| Formula | Space group | Case | Theory | Remark | Result | lab value |
|---|---|---|---|---|---|---|
| Ca<sub>2</sub>Mg<sub>2</sub>Cu<sub>3</sub> | C2/m | - | r2SCAN meta-GGA | - | electronic DOS at the Fermi energy 0.48 per eV per atom | - |
| rock-salt RbCl | - | - | PET-OMAD, harmonic, on a structure that the potential relaxed and DFT didn't | without LO-TO splitting | highest-frequency Γ mode without LO–TO splitting 111 cm-1 | RbCl (Fm-3m): highest zone-centre phonon 118 cm⁻¹ (film, far-infrared transmission) |
| MnGeBr<sub>4</sub> | C2/m | cell parameters taken from MnGeCl<sub>4</sub> | r²SCAN-L | - | magnetic moment 0.83 μ_B/atom | - |
| Pb<sub>2</sub>ZnSnSe<sub>2</sub>Te<sub>2</sub> | P-1 | - | r2SCAN meta-GGA | - | density of states within about 0.4 eV of the Fermi energy 0.129 states/eV per atom | - |